Calculated properties

With r2SCAN, we obtain for YMgCu [Pnma] a Mg–Cu nearest-neighbor distance of 2.83 Å and an Y–Cu nearest-neighbor distance of 2.88 Å.

Calculations on electrons in BaGaSnH [P3m1] with r2SCAN + spin-orbit coupling (remark: The undoped crystal's own electrons and holes change the coefficient by 10 μV/K or more up to 10¹⁸ per cm³ at 900 K, and the second set's often at heavier doping and lower temperature too. Those values hang on the gap, and on giving electrons and holes the same relaxation time. r2SCAN usually makes a gap too narrow. HSE06 gives these bands a gap of 0.69 eV) yield a largest ratio of power factor to scattering time at 300 K of 18 ×10¹⁰ W/(m K² s), a largest ratio of power factor to scattering time at 600 K of 49 ×10¹⁰ W/(m K² s) and a largest ratio of power factor to scattering time at 900 K of 85 ×10¹⁰ W/(m K² s).

With r2SCAN, we obtain for Hf3Ir2AuAl3 [P-62m] a resistivity × MFP, worst axis of 658 ×10⁻¹⁶ Ω m².

Calculations on AgCdPO4 [I-4] (in the unit cell of NaCdPO4) with PBEsol yield a total (electronic + ionic) dielectric constant of 8.2.

Calculations on Ca2Ni3As4 [P4mm] with LDA yield a density of electronic states g(E) within roughly 0.4 eV on either side of the Fermi level of 0.562 states/eV per atom.

Calculations on Mg3Rh3Sn [R-3m] with r2SCAN yield a 11 component of the elastic stiffness tensor in Voigt notation of 231 GPa, a 12 component of the elastic stiffness tensor in Voigt notation of 80.1 GPa, a 13 component of the elastic stiffness tensor in Voigt notation of 71.6 GPa, a 33 component of the elastic stiffness tensor in Voigt notation of 177 GPa, a 44 component of the elastic stiffness tensor in Voigt notation of 64.2 GPa and a 14 component of the elastic stiffness tensor in Voigt notation of 1.5 GPa.

With r2SCAN+rVV10, we obtain for P-6m2 WN(0001) on P63/mmc Zr2N2S(0001) (remark: this method failed a lab check: work of separation) an interfacial work of separation of 3.51 J/m2.

Calculations on Hf2Zr3Sb3 [P6_3/mcm] with r2SCAN yield a Hf local moment of 0.03 Bohr magnetons and a Zr local moment of 0.23 Bohr magnetons.

Calculations on Ta2MoO6 [C2/m] with HSEsol yield a theoretical band-gap energy of 0.00 eV.

With r2SCAN+rVV10, we obtain for Mo(110) on LiCl(001) (rock salt structure) (remark: this method failed a lab check: a work of adhesion's change between two substrates) an interfacial work of separation of 0.520 J/m2, a metal–substrate work of adhesion Wa (not exceeding 2σ_metal) of 0.521 J/m2 and a contact angle θ of 148 °.

Calculations on LiLa2FeO6 [R-3] (+0.75% uniaxial strain along [0001]) with LDA+U (remark: not the ground state) yield a magnetic moment per atom of 0.30 μB per atom.

Calculations on Mg2SnSiO6 [R3] with PBEsol yield a ΔEf of -2.50 eV per atom.

With PBEsol, we obtain for a Zn dopant on an Ag site (ZnAg) in Ti3Ag2 [I4/mmm] (1 in every 18 substituted) (remark: doubtful) a substitutional energy of -0.22 eV.

With r2SCAN+rVV10, we obtain for CsV7Cr2Sn7Sb4 [Cmmm] a crystal density of 6.52 g/cm³, an E_compound − E_competing phases of 58 meV/atom, an energy of cohesion of 3.89 eV per atom and a DOS at the Fermi level of 0.41 per eV per atom.

With HSE06, we obtain for Ba2YInSe5 [Cmc2_1] a theoretical band-gap energy of 2.11 eV. In the lab, it shows a band gap of 2.31 eV (powder, diffuse reflectance).

Calculations on Ti2FeCo2 [Immm] with vdW-DF2 yield a magnetic moment per atom of 0.20 μB per atom.

With r2SCAN, we obtain for La3Y [C2/m] a plasma energy ħω_p of 2.83 eV, an rms electron group velocity at EF of 2.93 ×10⁵ m/s, a λ × ρ0 of 19.3 ×10⁻¹⁶ Ω m², a lowest plasma frequency ωp of 2.61 eV, a Drude plasma energy (maximum over directions) of 3.08 eV and a ρλ product along the best axis of 16.6 ×10⁻¹⁶ Ω m².

With r2SCAN, we obtain for Na2B12H12 [P21/c] a b-axis electron effective mass of 0.54 m_0, a me* at 17° from the (100) plane normal of 0.55 m_0 and an electron effective mass in a direction tilted 17 degrees from the c axis of 0.59 m_0.

Calculations on PbThMo10Re2Se4S12 [P-1] (temperature: 300) with r2SCAN yield a maximum directional lattice thermal conductivity at 300 K from the Boltzmann transport equation with r2SCAN of 1.61 W/(m·K), an average lattice thermal conductivity κL at 300 K without isotope scattering (Boltzmann transport equation, r2SCAN) of 1.28 W/(m·K), a Γ_4ph/Γ_total of heat-carrying phonons at 300 K (r2SCAN, BTE) of 8.0 %, a r2SCAN BTE mean free path Λ50 at 50% thermal conductivity accumulation at 300 K of 14.9 nm, a r2SCAN phonon thermal conductivity in the a direction at 300 K from Boltzmann transport theory of 1.38 W/(m·K) and a b-axis lattice thermal conductivity at 300 K from the Boltzmann transport equation with r2SCAN of 1.39 W/(m·K).

Calculations on ZrRh3Ge2 [Pmc2_1] with r2SCAN yield an atomic volume of 15.6 Å³ per atom.

With r2SCAN+rVV10, we obtain for Cs2FeTe2 [Ibam] a ΔE to next VB (same spin) of 0.00 eV.

Calculations on C12H12Dy2N2O16 [P-1] with r2SCAN+rVV10 (remark: 4f levels left out) yield a theoretical band-gap energy of 3.66 eV.

Calculations on beryllium arsenide [P4_2/nmc] (temperature: 900, bands: hse06, carriers: holes, doping: 19) with AMSET without the carriers' screening of phonons (r2SCAN's bands fitted to HSE06's, with spin-orbit coupling) yield a Seebeck coefficient calculated with AMSET at 900 K and a hole concentration of 10¹⁹ cm⁻³ of 398 μV/K, an AMSET power factor S²σ at optimal hole doping at 900 K of 28.0 μW/(cm K²), a peak thermoelectric power factor (PF) for holes along the most favorable axis calculated with AMSET at 900 K of 29.8 μW/(cm K²), an AMSET p-type PF_best/PF_worst at 900 K and the optimal doping for the best axis of 1.2 and a p-type zT_max at 900 K for an assumed κ_lat of 1.27.

Calculations on YCu5(10-10) (P6/mmm) grown on Ge(100) (Fd-3m) with r2SCAN+rVV10 yield a closest atomic contact across the interface of 2.41 Å and an interfacial dipole energy of -1.21 eV.